Computed values

* VCrRh2 (P4/mmm): r2SCAN unscreened free-carrier plasma energy ħω_p 4.28 eV, minimum unscreened plasma energy over polarizations 4.20 eV, lowest plasmon energy 11.19 eV, Q_LSP (−ε′/ε″) at 633 nm 0.22, absorptance averaged over the solar spectrum in the opaque limit 31 %, daylight transmittance of a 10 nm film 10 %
* AgTi2Zr (P4/mmm, tetragonal): MS-B86bl DOS near EF (about ±0.2 eV) 0.935 states/eV per atom, mean carrier speed at the Fermi energy 2.226 10⁵ m/s
* HfCaGe2O7 (C2, monoclinic), holes: r2SCAN with spin–orbit coupling maximum S²σ/τ at 300 K 11 ×10¹⁰ W/(m K² s), maximum S²σ/τ at 600 K 16 ×10¹⁰ W/(m K² s), maximum S²σ/τ at 900 K 17 ×10¹⁰ W/(m K² s)
* Ga3Al2P2Sb3 (R3m), on the lattice of Ga3Al2P2As3: HSE06 calculated bandgap energy 0.57 eV
* LaGa2(10-12) [P6/mmm]/TiN(100) [Fm-3m] stack: r2SCAN+rVV10 work of separation W_sep 1.58 J/m2, shortest distance across the interface 2.02 Å, ΔΦ (LaGa2 relative to TiN) 1.36 eV
* BaCoGa4 (Pmma), Au substituting for Co, 1 in 4: PBEsol DOS near EF (about ±0.4 eV) 0.390 states/eV per atom
* Ni2Fe (C2/m, monoclinic): r2SCAN μ0M 1.54 T, electron spin polarisation at εF -66 %; vs experiment: Ni2Fe (alloy, Fm-3m): saturation moment per atom = 1.444 μB (2 K, SQUID)
* InNb2 (I4/mmm, tetragonal), Cr at the Nb position, 1 of 18 replaced: r2SCAN+rVV10 DOS near EF (about ±0.4 eV) 0.739 states/eV per atom